Computed values

compound, space group, system, functional, result, observed
Pd4Bi, "Imma, orthorhombic", -, DFT (r2SCAN), resistivity–mean free path product along the worst axis 22.1 ×10⁻¹⁶ Ω m², -
AgAlSiSe4, I-4, -, PBEsol+SOC, mh* (harmonic average over directions) 0.847 m0, -
PrAlO3, "Pm-3m, cubic", -, DFT (r2SCAN), ratio of bulk modulus to shear modulus 1.43; P-wave velocity VP 7.91 km/s; shear sound velocity 4.76 km/s; Debye velocity 5.27 km/s; Debye temperature TD 712 K; κ_min 2.0 W/(m K), -
In5P3As2, "I-4m2, tetragonal", -, DFT (r2SCAN), computed minimum vertical band gap 0.619 eV, "In5P3As2 (alloy, F-43m): band gap 0.93 eV (film, 4 K, photoluminescence)"
AlAsSe3, "C2/m, monoclinic", -, hybrid DFT (HSE06), electronic part of the relative permittivity (εel) 6.15; refractive index 2.48; birefringence δ 0.565; below-gap reflectance 0.181; high-frequency polarizability α∞ 20.0 Å³ per formula unit, -
Sc2Se2S, C2/m, at 300 K, DFT (r2SCAN), third- to second-order force ratio F3/F2 in percent at classical thermal displacements 17; Γ_4ph as a percentage of Γ_total for heat-carrying phonons 5; tunnelling contribution as a percentage of thermal conductivity 5, -
Sr6YRh(BO3)6, "R-3, rhombohedral", -, DFT (r2SCAN), second-order elastic constant C15 6.2 GPa, -
VRuAgZn, "F-43m, cubic", on the lattice of VRuRhZn, PBEsol+DMFT, largest long-lived d-shell local moment in the paramagnetic state 0.827 μ_B; largest instantaneous d-shell magnetic moment 2.046 μ_B; mass enhancement m*/m 1.570, -